LiTl₃U₂S₆ [C2/m, #12] was studied in HSE06, where its theoretical band gap equals 2.24 eV. Within r2SCAN, Hg₂SeTe [I2₁2₁2₁, #24] is found to have a theoretical band gap of 0.00 eV. Within HSE06, K₄Na₂SbBi [P6̄m2, #187] (under uniaxial strain of -2.4% in the [11̄00] direction) is found to have a theoretical band gap of 0.56 eV. Within MN15-L, InNbO4 [P2/c] (+1.5% uniaxial strain along [010]) is found to have a theoretical band gap of 4.01 eV. Within optB88-vdW, PbCl2-type ThS₂ [Pnma, #62] is found to have a theoretical band gap of 1.05 eV. Mg₂BrI₃ [Pm, #6] (under uniaxial strain of -1.5% in the [010] direction) was studied in rVV10, where its theoretical band gap equals 3.12 eV. Pt₂SeS [P4̄m2, #115] was studied in HSE06, where its theoretical band gap equals 1.37 eV. Within LDA+SOC, Sn2GeSe3 [P3m1] (+1.6% biaxial strain in the (11-20) plane, other dimensions held) is found to have a theoretical band gap of 0.00 eV. InAl₃P₃As [P3m1, #156] was studied in HSE06, where its theoretical band gap equals 2.12 eV. Na₂PuSbSe₄ [P2/m, #10] was studied in HSE06, where its theoretical band gap equals 1.34 eV. Within DD-r2SCANH with spin-orbit coupling, Tl₂BaTe₂ [R3̄m, #166] is found to have a theoretical band gap of 1.80 eV. Within HSE06, chalcopyrite CuInSe₂ is found to have a theoretical band gap of 0.76 eV. Experiment gives CuInSe2 (I-42d) a band gap of 1.01 eV (chalcopyrite, quoted experimental gap-composition relation). Within HSE06, PbSe [P6₃/mmc, #194] is found to have a theoretical band gap of 1.62 eV. Measurements on PbSe (phase not stated) find a band gap of 0.27 eV (300 K, direct, at L point). Mg₃CdTe₄ [P4̄3m, #215] (under uniaxial strain of -1% in the [111] direction) was studied in DD-r2SCANH, where its theoretical band gap equals 3.15 eV. Experimentally, Mg3CdTe4 (alloy, F-43m) has a band gap of 2.8 eV (film). Within LDA, NbS [P6₃/mmc, #194] (initial structure: wurtzite) is found to have a theoretical band gap of 0.00 eV. Within HSEsol, Pb₃Ti₂SnO₉ [Cm, #8] (under uniaxial strain of -1.5% in the [001] direction) is found to have a theoretical band gap of 3.51 eV. K₃PrTm₂Te₆ [C2/m, #12] was studied in r2SCAN+rVV10 (remark: 4f levels left out), where its theoretical band gap equals 1.56 eV. Within r2SCAN, AgCuZrSe₃ [Cmcm, #63] is found to have a theoretical band gap of 0.39 eV. Within optB86b-vdW, TaCoPtZn [I4̄m2, #119] is found to have a theoretical band gap of 0.00 eV. Cu2MoBr6 [R-3] was studied in PBEsol, where its theoretical band gap equals 0.00 eV. Rb₃Ba₂UO₆ [C2/m, #12] was studied in HSE06, where its theoretical band gap equals 3.25 eV. Ca₂AuP [Amm2, #38] was studied in HSE06, where its theoretical band gap equals 0.00 eV. Pb3CdSe2Te2 [R-3m] (+0.75% biaxial strain in the (11-20) plane) was studied in PBEsol, where its theoretical band gap equals 0.48 eV. CaZn₂TcN₄ [Pmn2₁, #31] was studied in HSE06, where its theoretical band gap equals 1.44 eV.